First-principles data

Q: What does r2SCAN give for Ba2Gd2Co6B6Br [I4/mmm]?
A: The formation energy is -0.56 eV per atom.

Task: estimate the r2SCAN+D3(BJ) result for 3R-MoSe2 [R3m] (-3% uniaxial strain along [11-20], other dimensions held).
Answer: lowest optical phonon at the zone centre (negative if imaginary) 172.1 cm⁻¹

Q: What does r2SCAN+SOC give for β-HfB2O5?
A: The valence spin splitting is 0.00 meV, the valence spin splitting coefficient α is 0.00 eV Å, the conduction spin splitting is 0.00 meV and the conduction spin splitting coefficient α is 0.00 eV Å.

Task: estimate the PBEsol result for Rb2TlInO4 [P2/m].
Answer: lowest optical phonon at the zone centre (negative if imaginary) 72.59 cm⁻¹, mean electronic relative permittivity 4.672 and long-wavelength refractive index (mean over directions) 2.162

Q: What does r2SCAN give for La4Ni3Pt [Pmm2]?
A: The reflectance (450 nm) is 51 %, the reflectance (550 nm) is 56 %, the reflectance (633 nm) is 57 % and the reflectance (650 nm) is 57 %.

Task: estimate the r2SCAN+D3(BJ) result for 2H delafossite silver aluminate (ε_biax = -1.5% in the (11-20) plane).
Answer: volume 10.6 Å³ per atom
As measured, unstrained AgAlO2 (P63/mmc) has a volume of 11.09 Å³/atom (diffraction).

Q: What does mTASK give for a (11-20) slab of BaAlSnH (slab thickness of about 11 Å, surface indexed in the ordered cell)?
A: The ionization potential is 3.59 eV.

Task: estimate the r2SCAN result for YFeSn3 [Cmmm].
Answer: field gradient Vzz (Y) 2.29 ×10²¹ V/m², field gradient's asymmetry (Y) 0.33, field gradient Vzz (Fe) 1.93 ×10²¹ V/m² and field gradient's asymmetry (Fe) 0.19

Q: What does r2SCAN+rVV10 give for LiHg2I [Cmcm]?
A: The plasma frequency is 3.24 eV, the rms Fermi velocity is 10.5 ×10⁵ m/s, the resistivity times mean free path is 51.5 ×10⁻¹⁶ Ω m², the lowest plasma frequency is 0.16 eV, the highest plasma frequency is 4.38 eV and the resistivity times mean free path along best axis is 29.2 ×10⁻¹⁶ Ω m².

Q: What does HSE06 give for the (110) surface of AgZnTe2 [I-42d] (4.4 Å thick film)?
A: The computed band gap is 0.00 eV.

Task: estimate the r2SCAN result for PdV2S6 [P-31m] (remark: the magnetic order is undecided).
Answer: net magnetic moment 0.22 μB per atom

Q: What does r2SCAN give for Sr3ScIrO6 [R-3c]?
A: The mean on site force constant (Sr) is 124 N/m, the mean on site force constant (Sc) is 265 N/m, the mean on site force constant (Ir) is 579 N/m and the mean on site force constant (O) is 171 N/m.